Simulation summary

DFT-r2SCAN predicts that Cr1 Ru3 V2 (space group Cmmm) has a net moment of 0.6 μB per atom.
DFT-r2SCAN predicts that Fe6 V5 Zn1 (space group Immm) has a net moment of 0.5 μB per atom.
DFT-r2SCAN gives Ca5 Ga1 Si2 (space group I4/mcm) a net moment of 0.0 μB per atom.
DFT-r2SCAN gives Nb2 Pt1 V1 (space group P42/mmc) a net moment of 0.0 μB per atom.
As measured, Co2 Fe1 Si1 (L2_1 Heusler, Fm-3m) has a saturation moment per atom of 1.492 μB (5 K, SQUID magnetometry). MS2 predicts that Co2 Fe1 Si1 (space group Pm-3m) has a net moment of 1.4 μB per atom.
r²SCAN+rVV10 predicts that Cl8 H2 K1 Os1 (space group P-1) has a net moment of 0.0 μB per atom.
r²SCAN+rVV10 gives Ag1 Cs1 Te3 Zr1 (space group P21/m) a net moment of 0.0 μB per atom.
DFT-PBEsol gives Fe5Ge2 (space group Ibam) (-1% biaxial strain in the (001) plane) a net moment of 1.2 μB per atom.